DFT results

formula  space group  case  measured  functional  remark  result
Na₂TlCrBr₆  R3  -  -  r2SCAN+U+rVV10  -  electron density of states mass 2.2 m_e; effective density of conduction states at 300 K 8.1e+19 per cm³; distance to the next conduction band of its spin 0.09 eV; distance to the conduction bottom of the other spin 1.51 eV; hole mass 3.1 m_e; hole density of states mass 7.3 m_e
Sc2Ga5Al  Pbam  -  -  r2SCAN  -  bulk modulus 84 GPa
LaIrPdSn₂  P4/nmm  -  -  r2SCAN  -  reflectance (450 nm) 40 %; reflectance (550 nm) 43 %; reflectance (633 nm) 49 %; reflectance (650 nm) 52 %
ordered AgGa₀.₅Al₀.₅S₂  I4̄  N on the S site (N_S)  -  DD-RSH-CAM  -  transition level above valence band (0/-1) 1.09 eV; transition level below conduction band (0/-1) 2.24 eV
YZr  Cmcm  -  -  r2SCAN  -  width of hyperbolic range 0.00 eV; mean interband ε2 from 800 to 2500 nm 29
AgCl2  C2/m  -  -  HSE06  -  computed band gap 1.44 eV
La2BiAlO6  I4/m  -  -  HSE06+BSE  doubtful  binding energy of the lowest direct exciton 0.514 eV; energy of the lowest bright exciton 3.139 eV
La₃Ni₂Rh₂As₄  P3̄m1  -  -  r2SCAN  -  nearest neighbours (Ni–As) 2.38 Å; nearest neighbours (Rh–As) 2.44 Å; nearest neighbours (La–As) 3.08 Å
Sr₆CaZr(BO₃)₆  R3̄  La on the Ca site (La_Ca), in the growth that favours it most  -  r2SCAN with HSE06 band edges  further charges may be stable  formation energy with Fermi level at valence band top (charge +1) -3.46 eV; formation energy with Fermi level at valence band top (charge 0) 1.02 eV
LaNiC2  Cc  -  LaNiC2 (orthorhombic Amm2): Debye temperature 450 K (ceramic, calorimetric, specific heat)  r2SCAN  metallic, and in good metals electrons carry most of the heat  bulk over shear modulus 1.93; longitudinal sound speed 5.99 km/s; transverse sound speed 3.32 km/s; mean sound speed 3.70 km/s; Debye temperature 459 K; minimum lattice thermal conductivity 1.2 W/(m K)
Al₀.₅Ga₀.₅As₀.₁₂₅P₀.₈₇₅/AlP₀.₇₅As₀.₂₅ heterojunction grown on GaP(001)  -  -  -  HSE06 with spin–orbit coupling  -  electron barrier from the first layer into the second -0.299 eV; hole barrier from the first layer into the second 0.188 eV; computed first layer's gap 2.087 eV; computed second layer's gap 1.975 eV
Li₂NpZr₂S₆  C2/m  -  -  HSE06  -  computed band gap 0.00 eV